{"formula": "Sn₄Rh", "sg": "P4/nbm", "experiment": "Sn4Rh (P3121): Debye temperature 270 K (single crystal, calorimetric, low-temperature specific heat)", "xc": "PBEsol", "c33 [GPa]": 87.91, "c44 [GPa]": 35.70, "isotropic Poisson ratio (VRH)": 0.316, "polycrystalline P-wave velocity [km/s]": 3.716, "transverse elastic wave velocity in the polycrystal [km/s]": 1.927, "Debye characteristic temperature from elastic data [K]": 226.7}
{"formula": "C₁₆H₁₈Cu₄I₄N₆", "sg": "P1̄", "xc": "r²SCAN+rVV10", "conduction-band effective mass [m_0]": 12.00}